Calculated properties

| compound | space group | system | method | cell volume per atom [Å³/atom] | experiment |
|---|---|---|---|---|---|
| beta-cristobalite-type GeO2 | I-42d, tetragonal | - | Hartree-Fock | 17.4 | GeO2 (P42/mnm): volume = 9.20 Å³/atom (diffraction) |
| C22H16N6O10Zn | P-1, triclinic | - | r2SCAN+rVV10 | 9.8 | - |
| Zr6Cu16Al7 | Fm-3m, cubic | - | r²SCAN | 14.4 | - |
| half-Heusler TiFeSb | - | - | r²SCAN | 18.0 | - |
| Mg2PtAuSnSb | R3m, rhombohedral | - | GGA-PBEsol | 21.3 | - |
| Y4ThN4 | I4/m, tetragonal | - | r²SCAN | 17.1 | - |
| ordered Ge0.5SiSn0.5PbC2 | P1, triclinic | +1% uniaxial strain along [001] | HSE | 16.1 | - |
| Zr9Se2 | I41/amd, tetragonal | - | r²SCAN | 22.2 | - |
| TiRhZn | P4/nmm | - | r²SCAN | 14.3 | - |
| La4Pd3Bi8 | P-4m2, tetragonal | - | r2SCAN+rVV10 | 28.5 | - |
| SrMg2Ir2 | I4/mmm, tetragonal | - | r²SCAN | 21.1 | - |
| BaSrPd2Al4 | Amm2 | - | BEEF-vdW | 23.9 | - |
| TiW | Cmmm, orthorhombic | - | r²SCAN | 16.0 | - |
| MnNi2CuN | P4/mmm, tetragonal | - | r²SCAN | 10.7 | - |
| TiNb2Mo3 | Cmm2, orthorhombic | +2.4% biaxial strain in the (100) plane | MACE-MPA-0 (machine-learned potential) | 17.3 | - |
| Nb2S3 | P21/m | - | r²SCAN | 18.2 | - |
| La2Ni4Sb2CN | C2/m | +0.75% uniaxial strain along [010] | r²SCAN | 16.6 | - |
| LuBi2Pa3O12 | C2/m, monoclinic | - | HSE | 13.3 | - |
| hexagonal close-packed Lu | - | +3% biaxial strain in the (11-20) plane | HSE | 31.8 | unstrained Lu (P63/mmc): volume = 29.69 Å³/atom (diffraction) |
| YFe2CmO6 | Pmc21, orthorhombic | - | r2SCAN+U | 11.6 | - |
| TiZrSnS6 | Cm, monoclinic | -1.6% biaxial strain in the (001) plane | rVV10 | 22.0 | - |
| Mg3V2Se8 | R-3m, rhombohedral | - | GGA-PBEsol | 24.8 | - |
| CaY3Mg4 | P4/mmm, tetragonal | - | r²SCAN | 28.5 | - |
| C22H24Cd2N10O12S2 | P-1 | - | r2SCAN+rVV10 | 10.5 | - |
| LaB6 | Pm-3m, cubic | - | r²SCAN | 10.2 | volume = 10.26 Å³/atom (diffraction) |
| La5S4Br | R-3m, rhombohedral | - | r2SCAN+rVV10 | 25.8 | - |
| ordered PbZnSe1.5Te0.5 | C2, monoclinic | - | r²SCAN | 31.2 | - |
| Pd6Pt2Cu | C2/m, monoclinic | - | r²SCAN | 14.8 | - |
| TiTaMoO6 | P-31c | - | r2SCAN+U | 11.4 | - |
| SrPd3PtAg | R3m, rhombohedral | - | HSE | 18.6 | - |
| Ge17Se3 | Pmma, orthorhombic | - | HSE | 25.6 | - |
| TlCdO(AsO4) | C2/c, monoclinic | - | r²SCAN | 14.0 | - |